Simulation summary

| formula | space group | system | method | result | experimental value |
|---|---|---|---|---|---|
| Nb$_5$Si$_3$ | I4/mcm | - | LAK | unit-cell edge length a 6.641 Å; c lattice constant 12.005 Å | a = 6.57, c = 11.884 Å (α, tetragonal, Cr5B3 type) |
| K$_2$H$_2$AlOF$_5$ | Cmcm | substitutional Sn on the Al site, 1 in 4 | HSE06 | unit-cell edge length a 9.901 Å; unit-cell parameter b 8.155 Å; c lattice constant 7.742 Å; average nearest-neighbor distance at the 6-coordinate dopant site 2.132 Å; volumetric strain based on volume per atom 7.362 % | - |
| PbK$_2$S$_2$O$_8$ | R-3m | - | HSE06 | unit-cell edge length a 5.544 Å; c lattice constant 21.06 Å; density ρ 4.243 g/cm^3; mean NN distance 1.756 Å; mean nearest-neighbour (NN) distance of sulfur for a coordination number of 4 1.479 Å | a = 5.5 Å (trigonal), density = 4.352 g/cm³ (trigonal, calculated from lattice parameters, X-ray) |
| CaZn | Cmcm | - | r²SCAN | unit-cell edge length a 4.204 Å; unit-cell parameter b 11.18 Å; c lattice constant 4.450 Å | a = 4.202, b = 11.61, c = 4.442 Å (quoted from ICSD entry 58944, on the paper's own axes) |